1. AsTeSe in C2/m, electrons: HSE06 + SOC Seebeck coefficient α for a doping density of 1e+18/cm³ at 900 K -9 μV/K, Seebeck coefficient α for a doping density of 1e+19/cm³ at 900 K -368 μV/K, Seebeck coefficient α for a doping density of 1e+20/cm³ at 900 K -275 μV/K, Seebeck coefficient α for a doping density of 1e+21/cm³ at 900 K -125 μV/K
2. Hf3TiRh4As4 in Pm: PET-OMat-S (machine-learned potential) (remark: without LO-TO splitting) top zone-centre optical mode 260 cm⁻¹
3. Ba0.5Sr1.5Nb5O9 in P4/mmm, statistically disordered mixed crystal: r²SCAN average Ba–O nearest-neighbor distance 2.91 Å, average Sr–O nearest-neighbor distance 2.88 Å
4. CaAg7Ga5 in Imm2: r²SCAN volume 17.8 A^3/atom
5. Mg2CoF6 in R3: HSE06 max abs(m) in Co atomic spheres 2.64 μB
6. Cs5Np2F12 in P-1: r2SCAN+U Drude plasma energy ħΩ_p 0.23 eV, RMS Fermi velocity 0.30 ×10⁵ m/s, ρ_0 × λ 298 ×10⁻¹⁶ Ω m², ħω_p,min 0.02 eV, maximum plasma energy ħω_p 0.40 eV, ρλ product along the best axis 101 ×10⁻¹⁶ Ω m²
7. BaYCuCoO5 in P4/nmm: r2SCAN+U energy above the convex hull 5 meV per atom, ρ 6.27 g/cm³
8. orthorhombic SnS(100)/cubic GaAs(110) heterointerface: r2SCAN+rVV10 with HSE06 band edges valence band offset (SnS relative to GaAs) 0.166 eV, conduction band offset (SnS relative to GaAs) 0.0888 eV
9. 3R-copper indium oxide, [1-100]–[11-20] shear strain: +1.5%: HSE06 effective mass of electrons 0.46 m_0
10. Ba3MnS5 in I4/mcm, at T = 300 K: r2SCAN+rVV10 lattice thermal conductivity 0.80 W m⁻¹ K⁻¹, isotopically pure κ_ph 0.80 W m⁻¹ K⁻¹, lattice thermal conductivity κ_L for 100 nm grains 0.68 W m⁻¹ K⁻¹, phonon thermal diffusivity D_ph 0.55 mm²/s, constant-volume volumetric heat capacity ρc_v 1.45 MJ/(m³ K), anharmonic phonon linewidth as a percentage of phonon frequency (weighted by heat capacity) 6.3
11. CoNi3Pt in P21/m: r²SCAN minimum Ni–Ni interatomic distance 2.40 Å, minimum Co–Ni interatomic distance 2.45 Å, minimum Co–Pt interatomic distance 2.54 Å
12. La6Sn2Si (011) surface in Amm2, outermost layer La, subsurface Sn: r²SCAN electron work function 3.00 eV
13. Y2MnAg in P4/mmm: r²SCAN lightness in the CIE L*a*b* color space 72, a* coordinate in CIELAB color space 6, b* value 8, chroma (C*_ab) 10
14. DyTi2Ga4 in I4/mmm, (112) surface: r²SCAN electron work function 3.94 eV
15. CoNi2Sn4 in R-3m: r²SCAN (remark: metallic, and in good metals electrons carry most of the heat) B/G 2.07, longitudinal speed of sound 4.47 km s⁻¹, v_t 2.42 km s⁻¹, average sound velocity 2.70 km s⁻¹, Debye temperature T_D 305 K, theoretical minimum κ_L 0.74 W m⁻¹ K⁻¹
16. Sn5TeS4 in C2/m, holes: r2SCAN + SOC (remark: The undoped crystal's own electrons and holes change the coefficient by 10 μV/K or more up to 10¹⁹ per cm³ at 300 K, up to 10¹⁹ at 600 K and up to 10²⁰ at 900 K, and the second set's often at heavier doping and lower temperature too. Those values hang on the gap, and on giving electrons and holes the same relaxation time. r2SCAN can close a real gap. HSE06 gives these bands no gap) Seebeck coefficient α for a doping density of 1e+19/cm³ at 600 K 65 μV/K, Seebeck coefficient α for a doping density of 1e+20/cm³ at 600 K 104 μV/K
17. Ba5Nb5O14 in P2/m: r²SCAN volume 14.3 A^3/atom
18. Y4Pt3Cu in Pmm2: r²SCAN electron occupation of the 4d subshell per yttrium atom 2.0, mean energy of the filled yttrium 4d states measured from the Fermi level -2.51 eV, electron occupation of the 5d subshell per platinum atom 9.0, mean energy of the filled platinum 5d states measured from the Fermi level -3.49 eV, electron occupation of the 3d subshell per copper atom 9.7, mean energy of the filled copper 3d states measured from the Fermi level -3.18 eV
19. AgInGa2 in C2/m: r²SCAN ε_1 at 633 nm -26, ε″(633 nm) 28
20. a-C62H38 (at.%, 2.110 g/cc): r2SCAN+rVV10 (remark: a learned potential made the glass) tensile modulus 197.749 GPa, ⟨CN⟩ 3.430, mean bond length 1.473 Å, per-atom formation energy 0.188 eV per atom, hydrostatic pressure 13.133 GPa
21. Cu2TiO5 in Pnnm: r²SCAN heat of formation -1.49 eV per atom
22. SrCa3Cu (10-1) surface in P21/m: r²SCAN E_surf 0.38 J/m²
23. discandium carbide (Sc2C) in Fd-3m: HSE06 (remark: doubtful: it includes the strain energy of another functional's geometry) heat of formation -0.62 eV per atom
24. BaVOF4 in Fdd2: r2SCAN+U and HSE06 (remark: signs depend on the cell's orientation) e15 0.27 C/m², e24 -0.22 C/m², e31 0.39 C/m², e32 -0.10 C/m², e33 0.71 C/m²
25. RbAgS in P63/mmc: r2SCAN+rVV10 heat of formation -0.78 eV per atom
26. Li4Ca3Mn2N6 in C2/m: HSE06 computed E_g 1.21 eV
27. LaAgSbO in P4/nmm: r²SCAN lightness in the CIE L*a*b* color space 49, a* coordinate in CIELAB color space -2, b* value -23, chroma (C*_ab) 23
28. C8H6BrNS in P212121: r2SCAN+rVV10 main component V_zz of the EFG tensor at N -7.46 ×10²¹ V/m², nitrogen electric field gradient (EFG) asymmetry parameter 0.20, unsigned quadrupole coupling constant (QCC) of N 3.69 MHz, highest ν_NQR(N) 2.95 MHz, main component V_zz of the EFG tensor at S 16.5 ×10²¹ V/m², sulfur electric field gradient (EFG) asymmetry parameter 0.67
29. BaY2O2 in I4/mmm: r²SCAN volume 29.2 A^3/atom
30. CsCdP3O9 in Pnma, In_Cd: r2SCAN with HSE06 band edges zero-phonon line (ZPL) for hole capture at q = -1 4.84 eV, Franck-Condon shift d_FC for capture of a hole by a center of charge -1 1.84 eV, ⟨ħω⟩ (h⁺ capture, initial q = -1) 54 meV, classical barrier height E_b for nonradiative h⁺ capture at q = -1 1.22 eV, PL peak position for radiative hole capture by the -1 charge state 3.00 eV, free-to-bound emission linewidth at 300 K (hole capture in charge state -1) 0.84 eV
31. PuCo2 in Fd-3m: PET-OMat-S (machine-learned potential) volume 13.6 A^3/atom; vs observed: volume = 14.55 Å³/atom (diffraction)
32. orthorhombic NiB(010) deposited on InSe(0001) [P63/mmc]: r2SCAN+rVV10 (remark: this method failed a lab check: work of separation) W_sep 0.388 J/m²